DFT results

Task: estimate the LDA result for As5P3 (space group P1) (P1 order with 58% unlike pairs) (remark: doubtful: it includes the strain energy of another functional's geometry).
Answer: energy difference ΔE with respect to the P1 arrangement having 75% dissimilar-atom pairs -8.834 meV/atom

Task: estimate the r²SCAN result for HfTi2Pd4As4 (hafnium titanium palladium arsenide) (space group Pm, no. 6).
Answer: N(EF) including spin-orbit coupling 0.14 per eV per atom

Task: estimate the r2SCAN + spin-orbit coupling result for NaSrAs (sodium strontium arsenide) (space group P-62m, no. 189).
Answer: σaa/τ at zero doping and T = 900 K 0.00033 ×10¹⁸ per Ω m s and σc/τ (undoped, 900 K) 0.00075 ×10¹⁸ per Ω m s

Task: estimate the HSE06 result for the (10-10) surface of Sc3CoAl3Sn2 intermetallic (space group P-62m, no. 189) (t_film = 18.0 Å).
Answer: work function φ 3.97 eV

Task: estimate the r²SCAN result for Y2Pt4In3Sn intermetallic (space group P-4m2, no. 115).
Answer: Im ε_inter at ħω = 0.5 eV 71, Im ε_inter at ħω = 0.75 eV 45, Im ε_inter at ħω = 1 eV 36, Im ε_inter at ħω = 1.25 eV 30, Im ε_inter at ħω = 1.5 eV 26 and Im ε_inter at ħω = 2 eV 14

Q: What does r²SCAN give for Ni3Ga2Al (space group P-3m1)?
A: The mean atomic volume is 11.8 Å3/atom.

Q: What does r2SCAN+rVV10 give for BaPb5S6 (barium lead sulfide) (space group C2/m, no. 12)?
A: The mean onsite force constant of the barium atoms is 84 N/m, the mean onsite force constant of the lead atoms is 50 N/m and the mean onsite force constant of the sulfur atoms is 58 N/m.

Q: What does r2SCAN+rVV10 give for U2NiSb4 (uranium nickel antimonide) (space group P-4m2, no. 115)?
A: The unsigned on-site spin magnetic moment (U, w/ SOC) is 2.15 μB.

Q: What does r2SCAN+rVV10 with HSE06 band edges give for a vacant Ge site in LaInGeS4 (space group P2_1, no. 4)?
A: The E(1-/2-) - E_VBM is 0.56 eV and the E_CBM - E(1-/2-) is 1.61 eV.

Q: What does rVV10 give for C10H10Br2N2 (space group P-1, no. 2)?
A: The lattice constant a is 6.141 angstrom, the cell parameter along the b axis is 7.326 angstrom, the lattice parameter c is 7.433 angstrom, the D_calc is 1.901 g cm⁻³, the average distance from each atom to its closest neighbor is 1.201 angstrom and the shortest C–neighbor distance in the first coordination shell is 1.087 angstrom.
When it is measured, a = 4.897, b = 7.654, c = 7.971 Å (single crystal, 293 K, single-crystal X-ray diffraction, on the paper's own axes).

Task: estimate the r²SCAN result for La3Ni2B2N3 (space group I4/mmm).
Answer: plasma energy ħω_p along a 4.8 eV and plasma energy along the c axis 2.7 eV

Task: estimate the r2SCAN+U result for NiSc2TiO6 (nickel scandium titanium oxide) (space group R3, no. 146).
Answer: number of electrons in occupied 2p states per O atom 5.0 and DOS-weighted average of E − E_VBM over occupied O 2p states -2.30 eV

Task: estimate the r²SCAN result for Sc5Pt2Bi intermetallic (space group C2/c, no. 15).
Answer: bulk modulus K 86 GPa

Q: What does evGW0@r2SCAN give for GeCl3 (space group R-3, no. 148) (at p = 1 GPa)?
A: The absorption edge at α = 10 μm⁻¹ is 6.936 eV and the k at 589 nm is 0.000.

Q: What does r2SCAN with HSE06 band edges give for a Eu atom occupying an Y lattice site in huntite-type YAl3(BO3)4 (at the chemical potential limit most favorable to the defect)?
A: The energy of defect formation with the Fermi level at the gap centre is -0.06 eV.

Task: estimate the r2SCAN+U result for Cs2NaCeCl6 (cesium sodium cerium chloride) (space group Fm-3m, no. 225).
Answer: mean Bader charge on cesium atoms 0.90 e, mean Bader charge on sodium atoms 0.88 e, mean Bader charge on cerium atoms 2.07 e and mean Bader charge on chlorine atoms -0.79 e

Task: estimate the HSE06 + spin-orbit coupling result for holes in the valence band of ordered Sr0.25Ca0.75S (space group Cmmm, no. 65).
Answer: Seebeck coefficient (1e+18 cm⁻³ doping, 300 K) 522 μV/K, Seebeck coefficient (1e+19 cm⁻³ doping, 300 K) 327 μV/K, Seebeck coefficient (1e+20 cm⁻³ doping, 300 K) 154 μV/K and Seebeck coefficient (1e+21 cm⁻³ doping, 300 K) 57 μV/K

Task: estimate the r²SCAN result for SrMgPt2Ge2 (space group P-3m1).
Answer: modulus of the magnesium nuclear quadrupole coupling e²Qq/h 4.69 MHz, highest Mg NQR frequency 1.41 MHz, electric field gradient (EFG) Vzz at germanium nuclei 10.3 ×10²¹ V/m², η of the EFG at Ge 0.00, modulus of the germanium nuclear quadrupole coupling e²Qq/h 49.0 MHz and highest Ge NQR frequency 8.17 MHz

Q: What does Tersoff (force field) give for ordered Si0.5Ge0.5 (space group P6_3mc, no. 186) ((10-10) plane strained biaxially by +1%)?
A: The lowest optical-branch frequency at the BZ center (negative for an imaginary mode) is 86.82 cm⁻¹.

Q: What does MACE-MPA-0 (machine-learned potential) give for V2NbMo intermetallic (space group P4/mmm, no. 123) (remark: without LO-TO splitting)?
A: The highest-frequency Γ mode without LO–TO splitting is 243 cm⁻¹.

Task: estimate the MACE-MPA-0 (machine-learned potential) result for MgSn3N4 (space group I4/mmm).
Answer: bulk modulus K 129 GPa

Q: What does SevenNet-0 (machine-learned potential) give for CsRbS2 (space group Imm2)?
A: The GH is 5.08 GPa, the modulus of elasticity (Hill average) is 13.54 GPa, the Poisson's ratio νH in the Hill approximation is 0.334, the longitudinal sound velocity vl (polycrystalline) is 2.698 km s⁻¹, the transverse acoustic velocity vT in polycrystalline form is 1.347 km s⁻¹ and the Debye temperature derived from elastic moduli is 129.5 K.

Task: estimate the r²SCAN result for Pd12GaBi3 intermetallic (space group P4/mmm, no. 123).
Answer: mean imaginary part of the interband dielectric function from 800 to 2500 nm 35

Q: What does r²SCAN give for RuAsTe (space group P21/c) (at 300 K)?
A: The third-order force as a percentage of the second-order force for classical thermal displacements is 11, the percent of heat-carrying phonon scattering due to four-phonon processes is 3 and the percentage of lattice thermal conductivity from wave-like tunnelling is 0.00.